Simulation summary

Compound & Symmetry & Functional & Heat of formation [eV atom⁻¹] & observed \\
\hline
SnMo2O5 & Pmmm, #47 & r2SCAN+rVV10 & -1.69 & - \\
α-GaN & - & r²SCAN & -0.63 & formation enthalpy -130 kJ/mol (a quantity whose measured values have been debated) \\
Ca4Sn3As5 & Cm, #8 & BEEF-vdW & -0.59 & - \\
Sr2NiPt3Sn4 & P-4m2, #115 & r²SCAN & -0.74 & - \\
Na2SnGeCl6 & R3, #146 & mBEEF & -1.45 & - \\
Ba2SrUO6 & R-3 & r²SCAN & -3.34 & Ba2SrUO6 (perovskite type): formation enthalpy -3257.3 kJ/mol (298.15 K, solution calorimetry) \\
YCr2Al20 & Fd-3m, #227 & r²SCAN & -0.14 & - \\
Ba2InGa & P4/mmm, #123 & r²SCAN & -0.44 & - \\
Pd4GeAs & Pnma, #62 & r²SCAN & -0.46 & - \\
NiPt3Ag5 & Imm2, #44 & SevenNet-l3i5 (machine-learned potential) & 0.08 & - \\
LiCu7P8N16 & I-4 & B3LYP & -0.23 & - \\
Ta3VMo4 & P4/mmm, #123 & r²SCAN & -0.16 & - \\
Zr6FeP2 & P-62m, #189 & r²SCAN & -0.77 & - \\
defect chalcopyrite HgIn2Te4 & - & B3LYP & -0.42 & - \\
MgZn2HgTe4 & I-4, #82 & r²SCAN & -0.59 & - \\
LaHfTiIr2 & I-4m2 & r²SCAN & -0.87 & - \\